First-principles data

compound	symmetry	method	theoretical Eg (with SOC) [eV]	experiment
ordered Ba0.5Sr0.5Bi2	Pm	r2SCAN+rVV10	0.00	-
Ti3TaIn2	P4/mmm	DFT (r2SCAN)	0.00	-
SrLa2Sn2	P4/mbm	DFT (r2SCAN)	0.00	-
Co2RhTa4Se12	C2/m	r2SCAN+rVV10	0.00	-
Ba4CaZr5O15	P4/mmm	hybrid DFT (HSE06)	4.63	-
Sc2TaFe2	Cmmm	DFT (r2SCAN)	0.00	-
TlAuPaTe4	P21/m	hybrid DFT (HSE06)	0.00	-
La2IrCuC	P4/mmm	DFT (r2SCAN)	0.00	-
Sr5Pt2Au	I4/mcm	DFT (r2SCAN)	0.00	-
ordered SrZr0.2Ti0.8O3	R-3m	hybrid DFT (HSE06)	3.53	SrZr0.2Ti0.8O3 (alloy, Pm-3m): band gap 3.19 eV (nanostructure, UV-visible absorption onset)
In6Ga3Sn	R32	DFT (r2SCAN)	0.00	-
TaNiTe2	Pmna	hybrid DFT (HSE06)	0.00	-